crystal; theory; result; experiment
NASICON-type TlTi₂P₃O₁₂; DFT-r2SCAN; "shear modulus 61.9 GPa; Young's modulus 160 GPa; Poisson ratio 0.29; density 4.09 g/cm³; hydrostatic bulk modulus 125 GPa; universal anisotropy index 0.55"; -
CsCl-type BeNi; DFT-r2SCAN; "shear modulus 70 GPa; Young's modulus 188 GPa"; Young's modulus 186 GPa